Computed values

ScAuSi in No. 216 by r²SCAN → modulus of elasticity in shear 52 GPa, elastic modulus 135 GPa
Y2Bi3O6I3 in Fmm2 by r2SCAN+D4 → net magnetization 0.00 μ_B/atom
Au2SO4 in C222 by GGA-PBE → volumetric mass density 5.74 g/cc, formation energy with respect to competing phases 119 meV per atom, crystal binding energy relative to isolated atoms 3.70 eV per atom
NaLaNiMoO6 in R3 by r2SCAN+U → volumetric mass density 5.81 g/cc, formation energy with respect to competing phases 63 meV per atom
HfRhCoAl in No. 99, cell parameters taken from TiRhCoAl by GGA-PBE → calculated band gap E<sub>g</sub> 0.00 eV
CrSeCl in I41md, double counting: following, kelvin: 600 by PBEsol+DMFT at 600 K, paramagnetic → band gap of the paramagnetic state from DMFT 1.4 eV, max. long-lived local moment m<sub>z</sub> (DMFT, PM phase) 3.2 μB, largest equal-time local moment along one axis in DMFT 3.44 μB
α-scandium by r2SCAN+rVV10 → mean atomic volume 24.7 Å³/atom [experiment: volume = 24.97 Å³/atom (diffraction)]
Na3CoFeO5 in C2 by r²SCAN → maximum altermagnetic splitting ΔE<sub>max</sub> 0.12 eV, average AM spin splitting 0.034 eV, E(lowest non-altermagnetic order) − E(lowest altermagnetic order) 3.5 meV per magnetic atom
Sr<sub>2</sub>Ca<sub>2</sub>SnS<sub>5</sub> in No. 5, gap: G0W0 by the Bethe-Salpeter equation (on r2SCAN's bands) → energy of the first bright exciton relative to the lowest singlet 0.000 meV, E(first non-dark singlet) − E(S<sub>1</sub>) 0.000 meV
MgBe<sub>2</sub>H<sub>6</sub> in No. 122 by r²SCAN → net magnetization 0.00 μ_B/atom
monoclinic scandium oxyfluoride, gap: HSE06, wavelength: 589, thickness: 500 by an independent-particle absorption spectrum (r2SCAN, shifted to HSE06's gap) → V<sub>d</sub> 48.5
InScN<sub>2</sub> in No. 115 by revPBE → min. optical phonon freq. at Γ (imag. as negative) 156.5 cm⁻¹
diyttrium carbide in No. 166, uniaxial strain ∥ [0001]: -3% by GGA-PBE → mean density of states in a window of roughly ±0.2 eV centred on E<sub>F</sub> 0.953 states/eV per atom, ⟨v<sub>F</sub>⟩ 2.056 10⁵ m/s, energy relative to the unstrained structure 6.719 meV per atom, σ<sub>uniaxial</sub> (tensile > 0) -3.174 GPa
DyScCuAg<sub>3</sub> in No. 99 by GGA-PBEsol → direction-averaged CLTE (PBEsol, full QHA, T = 300 K) 15.4 ppm/K, degree of compensation of positive thermal expansion by NTE modes at T = 300 K, calculated with PBEsol 0.0 %, mismatch between the PBEsol mean linear thermal expansion coefficient at 300 K and 21 × 10⁻⁶ K⁻¹ 6.9 ppm/K
Nb<sub>4</sub>Al in No. 139 by r²SCAN → volumetric mass density 7.56 g/cc, formation energy with respect to competing phases 50 meV per atom, crystal binding energy relative to isolated atoms 6.02 eV per atom, N(E<sub>F</sub>) 0.66 per eV per atom
Re<sub>5</sub>BC<sub>2</sub> in No. 156 by r²SCAN → ΔE<sub>f</sub> -0.14 eV per atom